BaSr2As2 [P-3m1], Co on Sr's site, in the growth that favours it most by r2SCAN+rVV10 with HSE06 band edges → formation energy E$_{f}$ of the defect with charge +3 for a Fermi level at the top of the valence band 1.79 eV, formation energy E$_{f}$ of the defect with charge +2 for a Fermi level at the top of the valence band 1.70 eV, formation energy E$_{f}$ of the defect with charge +1 for a Fermi level at the top of the valence band 1.60 eV, formation energy E$_{f}$ of the defect with charge 0 for a Fermi level at the top of the valence band 2.20 eV, formation energy E$_{f}$ of the defect with charge -1 for a Fermi level at the top of the valence band 3.53 eV, formation energy E$_{f}$ of the defect with charge -2 for a Fermi level at the top of the valence band 5.95 eV
C49 ZrSi$_{2}$, -3% biaxial strain in the (001) plane, other dimensions held by HSE → lowest optical phonon frequency at Γ (imaginary shown as negative) 171.4 cm-1
NiSb2O6 [P42/mnm] by r2SCAN+U → u$_{rms}$,∥c(Ni, 298 K) 0.054 Å, root-mean-square displacement of nickel perpendicular to the c axis at 298 K 0.064 Å, u$_{rms}$,∥c(Sb, 298 K) 0.046 Å, root-mean-square displacement of antimony perpendicular to the c axis at 298 K 0.052 Å, u$_{rms}$,∥c(O, 298 K) 0.061 Å, root-mean-square displacement of oxygen perpendicular to the c axis at 298 K 0.077 Å
ScInGa$_{2}$N$_{4}$ [C2/m], neutral Ga-on-Sc antisite defect (GaSc), 32-atom cell, from the pure elements by HSE (remark: doubtful: it includes the strain energy of another functional's geometry) → energy of formation 4.05 eV
SnSiTe3 [P-31m] by r2SCAN+rVV10 → electronic density of states N(E$_{F}$) with SO coupling 0.40 per eV per atom
Ga$_{2}$BiAs [P$\bar{4}$m2], (112) facet by r2SCAN+rVV10 → surface ionization potential (IP) 4.48 eV
YFe$_{2}$GeP [I4mm] by r²SCAN → site-projected magnetic moment of Fe 2.57 Bohr magnetons, site-projected magnetic moment of Ge -0.05 Bohr magnetons
KCuTe [Cmcm] by r2SCAN+D3(BJ)-ATM → static dielectric constant κ 5.9
AlSi2ON3 [P21/m] by r²SCAN → density ρ 3.11 g/cm³, decomposition energy ΔE$_{d}$ (compound minus competing phases) 66 meV per atom, cohesive energy per atom 6.04 eV/atom; vs observed: AlSi2ON3 (β, P63/m): density 3.112 g/cm³ (calculated from lattice parameters)
C$_{4}$H$_{4}$CdN$_{4}$O$_{6}$ [P2$_{1}$/c], (001) facet, top layer O (out of CHO), then O, N (out of HN), O (out of HO) and O, from the bulk band edges by r2SCAN+rVV10 → surface electron affinity (EA) 5.46 eV
La$_{2}$MgCu$_{4}$Al$_{3}$ [P$\bar{4}$m2] by r²SCAN → plasma frequency ω$_{p}$ 3.90 eV, Fermi-surface rms average of v$_{F}$ 4.14 ×10⁵ m/s, λ × ρ$_{0}$ 14.8 ×10⁻¹⁶ Ω m², min. plasma freq. 3.16 eV, largest principal plasma frequency 4.22 eV, ρλ along the most favorable axis 12.6 ×10⁻¹⁶ Ω m²
Y8PtP3Se4 [R-3m] by r²SCAN → product of resistivity and electron mean free path along the least favourable axis 36.1 ×10⁻¹⁶ Ω m²
CdMn$_{3}$Br$_{8}$ [R$\bar{3}$m] by r2SCAN+U+rVV10 → highest spin moment in any atom-centred sphere 4.57 Bohr magnetons
Ga2AlP2Sb [P3m1] by PET-MAD-S 1.6 (machine-learned potential) → lowest optical phonon frequency at Γ (imaginary shown as negative) 56.35 cm-1, orientation-averaged phonon thermal conductivity at room temperature 21.74 W/mK, κ$_{lat}$ ⊥ c at room temperature 25.55 W/mK, c-axis phonon thermal conductivity κ$_{ph}$ at room temperature 14.12 W/mK, mean κ$_{lat}$ of the monoisotopic crystal at room temperature 22.18 W/mK
ZrRuPdIn [F$\bar{4}$3m] by r²SCAN → heat of formation -0.57 eV/atom
La$_{8}$RhGe$_{5}$ [I$\bar{4}$] by r²SCAN → orbital-resolved DOS at E$_{F}$ for La 5d (eV⁻¹ per La atom) 0.48, orbital-resolved DOS at E$_{F}$ for La 4f (eV⁻¹ per La atom) 0.038, orbital-resolved DOS at E$_{F}$ for Rh 4d (eV⁻¹ per Rh atom) 0.074, orbital-resolved DOS at E$_{F}$ for Ge 4s (eV⁻¹ per Ge atom) 0.006, orbital-resolved DOS at E$_{F}$ for Ge 4p (eV⁻¹ per Ge atom) 0.15
Cu$_{2}$MnTe$_{3}$ [P2$_{1}$/m] by r2SCAN+rVV10 → average net Bader charge per Cu atom 0.11 e, average net Bader charge per Mn atom 0.88 e, average net Bader charge per Te atom -0.37 e
MoGe2 [Pnma] by r²SCAN → cell volume per atom 15.7 A^3/atom; vs observed: volume 15.65 Å³/atom (diffraction)
BaCaMgP$_{2}$ [Cmc2$_{1}$] by r2SCAN+rVV10 and r2SCAN → mean LO phonon frequency ω$_{LO}$ 33 meV
Pd3RuTe6 [Cm] by MACE-MPA-0 (machine-learned potential) → heat of formation -0.24 eV/atom
LaMn2Ga2 [I4/mmm] by GGA-PBEsol (remark: not the ground state) → bulk elastic modulus 85 GPa
HfTiInN [P$\bar{3}$m1] by r²SCAN → ħω_p (intraband, unscreened) 3.23 eV, minimum unscreened ħω_p over polarizations 2.26 eV, position of the lowest plasmon resonance 14.56 eV, α$_{s}$ (opaque sample) 45 %, luminous transmittance of a 10 nm thick film 21 %, spectral width of the hyperbolic regime 0.00 eV
RbSnF3 [Pmmn] by r2SCAN+rVV10 shifted to the HSE06 gap → refractive index extrapolated to infinite wavelength 1.64, high-frequency dielectric constant ε$_{∞}$ 2.69, real refractive index (589 nm) 1.68, long-wavelength Δn 0.088, refractive-index anisotropy at 589 nm 0.117, Abbe number 22
TmCoO3 [Pnma], at 300 K by r2SCAN+U → phononic part of the thermal conductivity 11 W/mK, isotopically pure lattice thermal conductivity 11 W/mK, κ$_{lat}$ (grain size 100 nm) 6.2 W/mK, phonon thermal diffusivity 3.5 mm²/s, isochoric heat capacity per unit volume 3.09 MJ/(m³ K), anharmonic phonon line width in % of frequency (heat-capacity-weighted average) 1.3
Ag$_{2}$GeTe$_{2}$Se [Cmc2$_{1}$] by r2SCAN+SOC (remark: The undoped crystal's own electrons and holes change the coefficient by 10 μV/K or more up to 10¹⁸ per cm³ at 300 K, up to 10¹⁹ at 600 K and up to 10²⁰ at 900 K, and the second set's often at heavier doping and lower temperature too. Those values, of which some even have their sign reversed, hang on the gap, and on giving electrons and holes the same relaxation time. r2SCAN usually makes a gap too narrow. HSE06 gives these bands a gap of 0.53 eV) → intrinsic carrier density at room temperature 2.3e+17 cm⁻³, intrinsic carrier density at 600 K 4.2e+18 cm⁻³, intrinsic carrier density at 900 K 2.3e+19 cm⁻³
Ti3Ag2Al [P4/mmm] by r2SCAN+rVV10 → DOS within ~0.2 eV of E$_{F}$ 1.072 states/eV per atom
La$_{3}$Ga$_{2}$Ge$_{3}$ [Cmcm] by r²SCAN → V$_{zz}$ at the Ga nucleus 4.15 ×10²¹ V/m², η of the EFG at Ga 0.68, size of the Ga NMR quadrupolar coupling C$_{Q}$ 17.2 MHz, highest-frequency Ga NQR line 9.21 MHz
CdZnGe$_{2}$P$_{4}$ [I$\bar{4}$] by r²SCAN → m$_{h}$ (∥ ab) 0.48 mₑ, m*$_{h}$,∥c 0.42 mₑ
Ba$_{5}$MnN$_{5}$ [C2/m] by HSE → computed direct band gap 0.56 eV
Ba3Zn6Si4TeO20 [C2/m], (010) surface, ending in Si2O4 over Zn2O2, from the bulk band edges by HSE → surface electron affinity (EA) 3.04 eV
ZrO2 [Pca21] by r²SCAN → powder d$_{eff}$ 5.23 pm/V, max. d$_{SHG}$ (all polarizations parallel) 9.82 pm/V, nonlinear optical Miller delta δ$_{M}$ 0.079 pm/V
Rh2Cd5 [Pbam] by r²SCAN → ε$_{2}$ at 0.5 eV excluding the intraband (Drude) term 40, ε$_{2}$ at 0.75 eV excluding the intraband (Drude) term 21, ε$_{2}$ at 1 eV excluding the intraband (Drude) term 18, ε$_{2}$ at 1.25 eV excluding the intraband (Drude) term 18, ε$_{2}$ at 1.5 eV excluding the intraband (Drude) term 17, ε$_{2}$ at 2 eV excluding the intraband (Drude) term 13